Simulation summary

Calculations on HoMnO3 (Pnma) with r2SCAN+U yield an isochoric heat capacity (50 K) of 14.5 J/(mol K), an isochoric heat capacity (100 K) of 39.0 J/(mol K), an isochoric heat capacity (200 K) of 78.0 J/(mol K), an isochoric heat capacity (298 K) of 98.0 J/(mol K), an isochoric heat capacity (600 K) of 117.0 J/(mol K) and an isochoric heat capacity (1000 K) of 121.5 J/(mol K). Experiment gives HoMnO3 (P63cm) a heat capacity of 105.7 J/(mol K) (298 K, one fit to own DSC data).

With r²SCAN, we obtain for WMoB2 (I-4m2) an energy above hull of 0.0 meV/atom, a cohesive energy of 6.95 eV/atom, a states at Fermi level of 0.31 per eV per atom, an unenhanced Sommerfeld coefficient of 2.88 mJ/(mol K²), a density of 12.13 g/cm³ and a formation energy with spin-orbit coupling of -0.445 eV/atom.